Computed values

Formula, Symmetry, Case, Method, Remark, Result, measured
Ba3Ir2O9, R-3c, -, r2SCAN meta-GGA, -, volume 14.6 Å³/atom, -
FTeY, C2/m, -, DFT (PBEsol), -, highest zone-centre vibration of the computed cell 408.0 cm⁻¹, -
AgKS2Zn, Cmme, -, r²SCAN+rVV10, -, nearest neighbours (Ag–S) 2.37 Å; nearest neighbours (Zn–S) 2.37 Å; nearest neighbours (K–S) 3.29 Å, -
CaH4O8P2, P-1, electron transport, HSE06+SOC, -, highest power factor over relaxation time (300 K) 3.0 ×10¹⁰ W/(m K² s); highest power factor over relaxation time (600 K) 8.2 ×10¹⁰ W/(m K² s); highest power factor over relaxation time (900 K) 15 ×10¹⁰ W/(m K² s), -
Ti2FeRh9, P4/mmm, -, r2SCAN meta-GGA, "metallic, and in good metals electrons carry most of the heat", bulk over shear modulus 1.84; longitudinal sound speed 6.31 km/s; transverse sound speed 3.54 km/s; mean sound speed 3.94 km/s; Debye temperature 489 K; minimum lattice thermal conductivity 1.3 W/(m K), -
TiIrSi, P-62m, -, DFT-LDA, doubtful: it includes the strain energy of another functional's geometry, formation energy -0.98 eV/atom, -
NbSn2, P6422, -, r2SCAN meta-GGA, -, density of states within about 0.2 eV of the Fermi level 0.543 states/eV per atom; energy relative to the Fddd structure 37.34 meV/atom, -
InNi3, P63/mmc, -2.4% uniaxial strain along [0001], HSE06 hybrid DFT, -, calculated band gap 0.00 eV, "unstrained InNi3 (P63/mmc): band gap = 0 eV (a metal, no gap)"
MnO3Tm, P63cm, -, r²SCAN+U, -, effective density of valence states at 300 K 3.1e+20 per cm³; distance to the next valence band of its spin 0.00 eV; distance to the valence top of the other spin 0.49 eV, -
AgCaH6Rh, F-43m, +0.75% uniaxial strain along [001], r2SCAN meta-GGA, -, volume 9.6 Å³/atom, -
Cs3LaAc2S6, C2/m, -, r²SCAN+rVV10, -, shear modulus 21.3 GPa; Young's modulus 54.1 GPa; Poisson ratio 0.27; density 4.84 g/cm³; hydrostatic bulk modulus 39.4 GPa; universal anisotropy index 0.64, -
Mn2P2Ra, I4/mmm, -, r2SCAN meta-GGA, -, density 5.94 g/cm³; energy above competing phases -243 meV/atom; cohesive energy 3.94 eV/atom, -
AgAs3S5, C2/m, -, r2SCAN meta-GGA, -, energy above hull 84 meV/atom; cohesive energy 3.00 eV/atom; density 4.29 g/cm³, -
Rb2TiCl4Br2, I4/mmm, +1.6% biaxial strain in the (001) plane, PET-OMat-S+D3(BJ) (machine-learned potential), -, lowest optical phonon at the zone centre (negative if imaginary) 23.41 cm⁻¹, -
GaIr2Mg2, P4/mbm, -, r2SCAN meta-GGA, -, reflectance (450 nm) 48 %; reflectance (550 nm) 60 %; reflectance (633 nm) 55 %; reflectance (650 nm) 53 %, -
DyH2(111)/SrF2(111) interface, -, -, r²SCAN+rVV10, -, shortest distance across 2.26 Å; interface dipole 1.11 eV, -
Y2CoSn6, Cmmm, -, r2SCAN meta-GGA, -, "electrons per atom (filled shells, Sn 5p) 2.7; band centre from the Fermi level (filled shells, Sn 5p) -2.93 eV", -
AgCaO4P, Cmcm, -, r2SCAN meta-GGA, -, highest polar longitudinal frequency 1116 cm-1, -
FeAs3O9, Cc, at 600 K, r²SCAN+U, -, frequency below which heat is carried (50%) 42 cm-1; frequency below which heat is carried (90%) 164 cm-1, -
Co3SiTi2, P63/mmc, -, r2SCAN meta-GGA, -, Curie temperature 1.3 K; mean field temperature 1.6 K; Curie Weiss temperature 1.6 K, -
Cl6Cs2Re, Fm-3m, -, r²SCAN+rVV10, without LO-TO splitting, highest zone-center phonon 341 cm-1, -
monolayer MoTe2 on W(111), -, -, r²SCAN+rVV10 with HSE06 band edges, "this method failed a lab check: a barrier's change between two contacts, against spectra", electron barrier 0.605 eV; hole barrier 0.771 eV, -
CdCN3H6I3, Cc, electron transport, HSE06+SOC, -, Seebeck coefficient at 300 K (doping 1e+18 per cm³) -380 μV/K; Seebeck coefficient at 300 K (doping 1e+19 per cm³) -192 μV/K; Seebeck coefficient at 300 K (doping 1e+20 per cm³) -60 μV/K; Seebeck coefficient at 300 K (doping 1e+21 per cm³) -34 μV/K, -
CsNaZnH4, P21/m, -, r²SCAN shifted to the HSE06 gap, -, refractive index at long wavelengths 1.75; electronic permittivity 3.05; refractive index at 589 nm 1.79; birefringence at long wavelengths 0.016; birefringence at 589 nm 0.016; Abbe number 24, -
O7Sc2Zr2, C2/m, -, r2SCAN meta-GGA, -, hole mass (along b) 5.2 m_e; hole mass (at 12° from [10−1]) 5.4 m_e; hole mass (along [101]) 8.6 m_e, -
CuAlS2(110) deposited on BeSe(110), -, -, r²SCAN+rVV10 with HSE06 band edges, -, valence offset (film less substrate) 0.08 eV, -
Ti(0001)/MgTiO3(0001), -, -, r²SCAN+rVV10 with HSE06 band edges, this method failed a lab check: a barrier's change between two metals on one substrate, electron barrier 0.555 eV; hole barrier 4.71 eV, -
hexagonal Cl3CsMg, P63/mmc, -, PET-OMAD-S+D3(BJ) (machine-learned potential), -, mean lattice thermal conductivity at 300 K 1.537 W/(m K); lattice thermal conductivity across the c axis at 300 K 0.615 W/(m K); lattice thermal conductivity along the c axis at 300 K 3.382 W/(m K); mean lattice thermal conductivity at 300 K with a single isotope of each element 1.574 W/(m K), -
chalcopyrite AgGaS2, I-42d, -, r2SCAN meta-GGA, -, band edge's slope at 300 K (valence edge at a fixed lattice) 0.02 meV/K; band edge's zero point shift (valence edge at a fixed lattice) 42 meV; band edge's shift at 300 K (valence edge at a fixed lattice) 32 meV, -
Ca2BiPdO6, P21/c, -, r2SCAN meta-GGA, -, daylight through a 10 nm film 59 %; width of hyperbolic range 0.00 eV; mean interband ε2 from 800 to 2500 nm 3.9, -
HfLaTiOx glass (Hf:La:Ti = 37:37:26), -, -, r2SCAN meta-GGA, a learned potential made the glass, static dielectric constant 22.389, -
Mg4GeSi, P4/mmm, holes, r²SCAN+SOC, "The undoped crystal's own electrons and holes change the coefficient by 10 μV/K or more up to 10¹⁹ per cm³ at 600 K and up to 10²⁰ at 900 K, and the second set's often at heavier doping and lower temperature too. Those values hang on the gap, and on giving electrons and holes the same relaxation time. r2SCAN usually makes a gap too narrow. HSE06 gives these bands a gap of 0.39 eV", Seebeck coefficient at 900 K (doping 1e+18 per cm³) 18 μV/K; Seebeck coefficient at 900 K (doping 1e+19 per cm³) 142 μV/K; Seebeck coefficient at 900 K (doping 1e+20 per cm³) 285 μV/K; Seebeck coefficient at 900 K (doping 1e+21 per cm³) 125 μV/K, -